First electron affinity
- iridium: 151 kJ/mol
- sodium: 53 kJ/mol
- iodine: 295 kJ/mol
- manganese: no stable anion